LiRuAs [P-62m]
functional: PBEsol+DMFT
Sommerfeld coefficient: 2.160 mJ/(mol K²)

Ti5C2N3 [Immm], +3% (001) biaxial strain
functional: PBEsol+DMFT
Sommerfeld coefficient: 10.03 mJ/(mol K²)

Zr2TiZn3, thin film exposing the (101) face, ~12 Å thick ({310} of the parent cubic lattice)
functional: PBEsol+DMFT
Sommerfeld coefficient: 16.380 mJ/(mol K²)

(10-11)-oriented Co2Sb3 surface [R-3c], slab thickness = 7.9 Å
functional: PBEsol+DMFT
Sommerfeld coefficient: 17.305 mJ/(mol K²)

Nb4Al [Fmmm]
functional: PBEsol+DMFT
Sommerfeld coefficient: 12.500 mJ/(mol K²)

IrNi4Ag3 [P3m1]
functional: PBEsol+DMFT
Sommerfeld coefficient: 77.576 mJ/(mol K²)

SrRh2GeAs [Fmm2]
functional: PBEsol+DMFT
Sommerfeld coefficient: 7.680 mJ/(mol K²)

ZrTiCu, thin film exposing the (110) face, approx. thickness 9 Å, Au instead of the outermost Cu
functional: PBEsol+DMFT
Sommerfeld coefficient: 14.328 mJ/(mol K²)

IrRhSn4 [P4/mmm]
functional: PBEsol+DMFT
Sommerfeld coefficient: 5.112 mJ/(mol K²)

Mo2RhCu [Pmmm]
functional: PBEsol+DMFT
Sommerfeld coefficient: 8.256 mJ/(mol K²)

Mo3As [Pm-3n], constrained to the Nb3As lattice
functional: PBEsol+DMFT
Sommerfeld coefficient: 8.428 mJ/(mol K²)

Hf5TiS6 [P-62m], +2% (0001) biaxial strain
functional: PBEsol+DMFT
Sommerfeld coefficient: 1.98 mJ/(mol K²)

Mo3Co2Ni [P-6m2]
functional: PBEsol+DMFT
Sommerfeld coefficient: 26.520 mJ/(mol K²)

ZrMnFeP2 [F222]
functional: PBEsol+DMFT
Sommerfeld coefficient: 8.685 mJ/(mol K²)

ordered NbWS3.5Te0.5 [P3m1]
functional: PBEsol+DMFT
Sommerfeld coefficient: 14.058 mJ/(mol K²)

Mn3FeAl6 [Amm2]
functional: PBEsol+DMFT
Sommerfeld coefficient: 95.42 mJ/(mol K²)

RuRhCo [P3m1]
functional: PBEsol+DMFT
Sommerfeld coefficient: 27.498 mJ/(mol K²)

Fe3Sn2 [R-3m], -1.5% (0001) biaxial strain
functional: PBEsol+DMFT
Sommerfeld coefficient: 117.30 mJ/(mol K²)

NiVO4 [P2/c]
functional: PBEsol+DMFT
Sommerfeld coefficient: 31.458 mJ/(mol K²)

Cu3Au-type Ni3In, applied [001]–[110] shear of +4.5%
functional: PBEsol+DMFT
Sommerfeld coefficient: 26.224 mJ/(mol K²)
expt.: Ni3In (P63/mmc): Sommerfeld coefficient 51.6 mJ/(mol K²) (with the phonons' share taken from Ni₃Sn, at a low temperature, from the heat capacity, on a sintered polycrystal)

TaCo3 [P63/mmc]
functional: PBEsol+DMFT
Sommerfeld coefficient: 10.312 mJ/(mol K²)

(100)-oriented FeCo4Ge surface [C2/m], slab thickness = 14.9 Å
functional: PBEsol+DMFT
Sommerfeld coefficient: 82.50 mJ/(mol K²)

marcasite-type NiSe2 [Pnnm]
functional: PBEsol+DMFT
Sommerfeld coefficient: 5.196 mJ/(mol K²)
expt.: NiSe2 (Pa-3): Sommerfeld coefficient 8.49 mJ/(mol K²) (by heat capacity)

Rh3NiGa2 [P-3m1], -3% [1-100] uniaxial strain
functional: PBEsol+DMFT
Sommerfeld coefficient: 27.462 mJ/(mol K²)

Fe2Ir5Ni2 [C2/m]
functional: PBEsol+DMFT
remark: not the ground state
Sommerfeld coefficient: 96.39 mJ/(mol K²)

Co4Ag3 [R-3m], +1.5% strain along [11-20], no Poisson relaxation
functional: PBEsol+DMFT
Sommerfeld coefficient: 119.00 mJ/(mol K²)

WFe5 [P-62m]
functional: PBEsol+DMFT
Sommerfeld coefficient: 27.348 mJ/(mol K²)

(101)-oriented RuNi2Ga3 surface [P4/mmm], slab thickness = 8.4 Å
functional: PBEsol+DMFT
Sommerfeld coefficient: 11.628 mJ/(mol K²)

FeSb2 [I4/mcm]
functional: PBEsol+DMFT
Sommerfeld coefficient: 63.90 mJ/(mol K²)

Ni
functional: PBEsol+DMFT
Sommerfeld coefficient: 22.54 mJ/(mol K²)
expt.: Sommerfeld coefficient 7.28 mJ/(mol K²) (low temperature)

Co2N [Pnnm], +2.4% (001) biaxial strain
functional: PBEsol+DMFT
Sommerfeld coefficient: 15.954 mJ/(mol K²)

Ni3Zn3Ga [R-3m]
functional: PBEsol+DMFT
Sommerfeld coefficient: 6.132 mJ/(mol K²)